Simulation summary

r²SCAN run on wulfenite (lead molybdenum oxide), T/K = 300 finished: lattice thermal conductivity = 1.3 W/(m K), isotopically pure lattice thermal conductivity = 1.4 W/(m K), lattice thermal conductivity in 100 nm grains = 1.2 W/(m K), lattice thermal diffusivity = 0.62 mm²/s, isochoric heat capacity = 2.17 MJ/(m³ K), heat capacity weighted anharmonic linewidth percent of frequency = 4.6 [experimental value: thermal conductivity = 1.5 W/(m K) (295 K, quoted from Pinnow et al.)]
HSE06 run on HgSnAs2 (I-42d), neutral As-on-Hg antisite, 32-atom cell, from the pure elements (remark: doubtful: it includes the strain energy of another functional's geometry) finished: defect formation energy = 1.77 eV
phonons at Γ and the response to a field (r2SCAN+rVV10) run on Bi2Ga3InNa4Sb14 (Pm, No. 6), temperature: 600, bands: hse06, carriers: electrons, doping: 19 finished: static permittivity, as AMSET was given it = 19.6, polar phonon's effective energy = 13 meV
r²SCAN run on CrIrP2Sr (I-4m2, No. 119) finished: sizes of spin moments (with spin-orbit coupling, Cr) = 2.43 μB
r²SCAN run on Co3C (tricobalt carbide) (Pnma, No. 62), T/K = 300 (remark: metallic, and in good metals electrons carry most of the heat; the lattice part leaves out scattering by electrons, so may be too high) finished: lattice thermal conductivity within one 100 nm grain (a) = 3.8 W/(m K), lattice thermal conductivity within one 100 nm grain (b) = 4.0 W/(m K), lattice thermal conductivity within one 100 nm grain (c) = 2.9 W/(m K)
r²SCAN run on O6SeSr3 (P21/c, No. 14) finished: rms displacement along one axis at 298 K (Sr) = 0.089 Å, rms displacement along one axis at 298 K (Se) = 0.060 Å, rms displacement along one axis at 298 K (O) = 0.104 Å
rVV10 run on C8H7ClO2Ru (P-1, No. 2) (remark: doubtful) finished: mean electron mass = 2.86 electron masses
r2SCAN+rVV10 shifted to the HSE06 gap run on C7H12ClCuN5O6 (P-1, No. 2) finished: refractive index at 589 nm (at 37° from b) = 1.61, refractive index at 589 nm (at 21° from a) = 1.86, refractive index at 589 nm (at 16° from c) = 1.97
HSE06 run on Ag5F12Tl2 (P-1, No. 2) finished: calculated band gap = 1.80 eV
r²SCAN run on Nd0.238La0.762AlO3 (Pm-3m, No. 221), random solid solution finished: mixing energy = 0.2 meV/atom, interaction parameter = 0.006 eV per shared site, density = 6.62 g/cm³, volume above Vegard's law = 0.1 %
r2SCAN+rVV10 run on La5Y3As8 (R-3m) finished: plasma frequency = 0.71 eV, rms Fermi velocity = 3.19 ×10⁵ m/s, resistivity times mean free path = 342 ×10⁻¹⁶ Ω m²
r2SCAN with HSE06 band edges run on BaSiN2 (Cmce), Ce on Ba's site, in the growth that favours it most finished: formation energy with Fermi level at valence band top (charge +2) = -1.86 eV, formation energy with Fermi level at valence band top (charge +1) = -1.50 eV, formation energy with Fermi level at valence band top (charge 0) = 1.49 eV, formation energy with Fermi level at valence band top (charge -1) = 5.09 eV, formation energy with Fermi level at valence band top (charge -2) = 9.57 eV
r²SCAN run on Li5Sb4Si(211) (P4/m, No. 83) finished: work function = 3.93 eV
HSE06 run on CH10AlFN2O6P2 (Cmcm, No. 63), magnesium-for-aluminum substitution (MgAl) (remark: further charges may be stable) finished: transition level above valence band (0/-1) = 0.93 eV, transition level below conduction band (0/-1) = 6.41 eV
HSE06+D3(BJ) run on Hf2S5Se3Zr2 (Pm, No. 6), [100], [010] shear strain component = +4.5% finished: calculated smallest direct gap = 1.242 eV
r2SCAN+rVV10 run on tetragonal GeO2 (110) with a β-Mo2N (001) overlayer, fit 2 finished: shortest distance across = 1.99 Å, interface dipole = -3.08 eV
PBEsol run on AgAu2In2Ni3 (Amm2, No. 38) finished: volume = 15.2 Å³ per atom
r²SCAN run on BaSnF6 (barium hexafluorostannate) (Fm-3m, No. 225) finished: energy above hull = 60 meV/atom, cohesive energy = 4.63 eV/atom, density = 3.24 g/cm³, formation energy with spin-orbit coupling = -3.306 eV/atom
vdW-DF3-opt2 run on Ag2HgSe3SiTe (Cm, No. 8), +0.75% equibiaxial strain in (001) finished: density of states within about 0.2 eV of the Fermi level = 0.072 states/eV per atom
HSE06 run on CuNa4O6Te (C2/c, No. 15) finished: calculated least direct gap = 3.77 eV, calculated band gap with spin-orbit coupling = 3.72 eV
HSE06 + SOC run on Y(NH3)(BH4)3 (Cmc21), electrons finished: highest power factor over relaxation time (300 K) = 9.3 ×10¹⁰ W/(m K² s), highest power factor over relaxation time (600 K) = 19 ×10¹⁰ W/(m K² s), highest power factor over relaxation time (900 K) = 28 ×10¹⁰ W/(m K² s)
r²SCAN run on P10Si7Sr (P1, No. 1), T/K = 600 finished: lattice thermal conductivity = 1.1 W/(m K), isotopically pure lattice thermal conductivity = 1.1 W/(m K), lattice thermal conductivity in 100 nm grains = 1.0 W/(m K), lattice thermal diffusivity = 0.57 mm²/s, isochoric heat capacity = 1.93 MJ/(m³ K), heat capacity weighted anharmonic linewidth percent of frequency = 3.5
r2SCAN+rVV10 run on P3221 SiO2(01-11) on P-4m2 InGaAs2(100) [zincblende (110)] finished: shortest distance across = 1.83 Å
r²SCAN run on Ge2HfO6 (P42/mnm, No. 136) finished: net moment = 0.00 μB per atom
r2SCAN with HSE06's shift run on amorphous Sb44As16Te40 (remark: a learned potential made the glass) finished: refractive index at 1550 nm = 5.407
r²SCAN run on ScMnB4 (Pbam) finished: volume = 8.8 Å³ per atom
HSE06 + SOC run on Cl4OsSc4 (C2/c, No. 15), free holes finished: Seebeck coefficient at 300 K (doping 1e+18 per cm³) = 684 μV/K, Seebeck coefficient at 300 K (doping 1e+19 per cm³) = 485 μV/K, Seebeck coefficient at 300 K (doping 1e+20 per cm³) = 286 μV/K, Seebeck coefficient at 300 K (doping 1e+21 per cm³) = 83 μV/K
r2SCAN+rVV10 run on BiScS2 (P3m1) finished: interband ε2 (0.5 eV) = 0.00, interband ε2 (0.75 eV) = 0.00, interband ε2 (1 eV) = 0.23, interband ε2 (1.25 eV) = 1.4, interband ε2 (1.5 eV) = 3.6, interband ε2 (2 eV) = 6.6
HSE06 run on As7Ba7Cu4KO32S (Pm, No. 6) finished: calculated band gap = 3.78 eV
BEEF-vdW run on Al7CuPt4 (R3m, No. 160), neutral platinum vacancy (VPt) (site 3 of 4), pure-element reservoirs, 48-atom supercell (remark: doubtful: it includes the strain energy of another functional's geometry) finished: defect formation energy = 2.98 eV
r2SCAN + SOC run on Ba2Ge (Pnma, No. 62) (remark: The undoped crystal's own electrons and holes change the coefficient by 10 μV/K or more up to 10¹⁸ per cm³ at 300 K, up to 10¹⁹ at 600 K and up to 10²⁰ at 900 K, and the second set's often at heavier doping and lower temperature too. Those values, of which some even have their sign reversed, hang on the gap, and on giving electrons and holes the same relaxation time. r2SCAN usually makes a gap too narrow. HSE06 gives these bands a gap of 0.33 eV) finished: undoped conductivity over relaxation time (300 K) = 0.030 ×10¹⁸ per Ω m s, undoped conductivity over relaxation time (600 K) = 0.48 ×10¹⁸ per Ω m s, undoped conductivity over relaxation time (900 K) = 1.6 ×10¹⁸ per Ω m s
TM run on BaCd3Pt (I4mm, No. 107) finished: volume = 25.2 Å³ per atom